Within r²SCAN with independent particles and HSE06's gap, where absorption reaches 1 per μm, Ag2CrO4 (Pnma) (on the r2SCAN structure) (remark: by direct transitions alone, 0.07 eV above the indirect gap) is found to have a calculated optical bandgap (E_g^opt) of 2.55 eV. Experimentally, Ag2CrO4 (Pnma) has a band gap of 1.82 eV (orthorhombic, powder, UV-vis diffuse reflectance). Within HSE06, monoclinic C₈H₈F₄I₂N₂ (P2₁/c) is found to have a calculated smallest valence-to-conduction band separation at the same k-point of 4.90 eV, a calculated energy gap including spin-orbit interaction of 4.66 eV and a calculated SOC-corrected minimum direct gap of 4.67 eV.